DFT results

We ran r2SCAN on WPd₆Pt (space group #38) and found that its energy above the hull (EAH) is 82 meV atom⁻¹, its energy of cohesion is 4.84 eV/atom, its DOS at the Fermi level is 0.67 per eV per atom, its unrenormalised electronic heat capacity coefficient is 12.64 mJ/(mol K²), its D_calc is 14.16 g/cm^3 and its spin-orbit-corrected formation energy per atom is -0.055 eV/atom.

When Zr₂CuPdAl₂ (space group #12) is calculated with PBEsol+DMFT, the Sommerfeld parameter γ is 18.048 mJ/(mol K²).

We ran r2SCAN on stoichiometric Ni₂In₃ and found that its excess volume relative to the pure elements is -11.9 %, its enthalpy of formation is -107.5 kJ/mol and its E_hull (compound itself excluded from the hull) is -10.0 kJ/mol.

We ran r2SCAN on GdScSi (space group #139) and found that its heat capacity at 50 K and constant volume is 21.3 J/(mol K), its heat capacity at 100 K and constant volume is 46.2 J/(mol K), its heat capacity at 200 K and constant volume is 65.1 J/(mol K), its heat capacity at 298 K and constant volume is 70.2 J/(mol K), its heat capacity at 600 K and constant volume is 73.5 J/(mol K) and its heat capacity at 1000 K and constant volume is 74.4 J/(mol K).

When Ca2Mn4N2AsP (space group Amm2) is calculated with PBEsol+DMFT (remark: not the ground state), the Sommerfeld parameter γ is 82.54 mJ/(mol K²).

When ordered Cd₀.₅Zn₀.₅Se₀.₅S₀.₅ (space group #160) is calculated with r2SCAN, the S_vib(50 K) is 11.8 J/(mol K), the S_vib(100 K) is 28.8 J/(mol K), the S_vib(200 K) is 55.8 J/(mol K), the S_vib(298 K) is 74.0 J/(mol K), the S_vib(600 K) is 107.6 J/(mol K) and the S_vib(1000 K) is 133.0 J/(mol K).

When ordered Sn₀.₁₂₅Si₀.₈₇₅ (space group #38) is calculated with PET-OMAD-S (machine-learned potential), the softest optical mode frequency at q = 0 (negative if unstable) is 47.79 cm^-1, the mean linear expansion coefficient α at room temperature is 2.408 10⁻⁶/K, the heat-capacity-weighted average of the mode Grüneisen parameters at room temperature is 0.356, the C_p at room temperature is 20.82 J/(mol K) and the entropy (298.15 K) is 23.48 J/(mol K).

We ran r2SCAN on Ti₃MnRh₄ (space group #123) and found that its energy above the hull (EAH) is 24 meV atom⁻¹, its energy of cohesion is 5.64 eV/atom, its DOS at the Fermi level is 0.71 per eV per atom, its unrenormalised electronic heat capacity coefficient is 13.28 mJ/(mol K²) and its D_calc is 8.70 g/cm^3.

When Eu₂CdP₂ (space group #36) is calculated with r2SCAN+rVV10, the energy above the hull (EAH) is 0.0 meV atom⁻¹, the energy of cohesion is 3.78 eV/atom, the DOS at the Fermi level is 0.12 per eV per atom, the unrenormalised electronic heat capacity coefficient is 1.40 mJ/(mol K²) and the D_calc is 6.40 g/cm^3.

We ran r2SCAN on LaYNi₂Ga₂ (space group #164) and found that its energy above the hull (EAH) is 62 meV atom⁻¹, its energy of cohesion is 4.41 eV/atom, its DOS at the Fermi level is 1.01 per eV per atom, its unrenormalised electronic heat capacity coefficient is 14.28 mJ/(mol K²) and its D_calc is 6.75 g/cm^3.

When TiAl3-type TaPd₃ is calculated with r2SCAN, the energy above the hull (EAH) is 0.0 meV atom⁻¹, the energy of cohesion is 5.55 eV/atom, the DOS at the Fermi level is 0.33 per eV per atom, the unrenormalised electronic heat capacity coefficient is 3.12 mJ/(mol K²), the D_calc is 13.68 g/cm^3 and the spin-orbit-corrected formation energy per atom is -0.483 eV/atom. As measured, it has a formation enthalpy of -144.4 kJ/mol (direct synthesis calorimetry at 1473 K).

When FeRuPtGa (space group #216) is calculated with r2SCAN, the energy above the hull (EAH) is 0.0 meV atom⁻¹, the energy of cohesion is 5.26 eV/atom, the DOS at the Fermi level is 0.37 per eV per atom, the unrenormalised electronic heat capacity coefficient is 3.52 mJ/(mol K²), the D_calc is 12.69 g/cm^3 and the spin-orbit-corrected formation energy per atom is -0.374 eV/atom.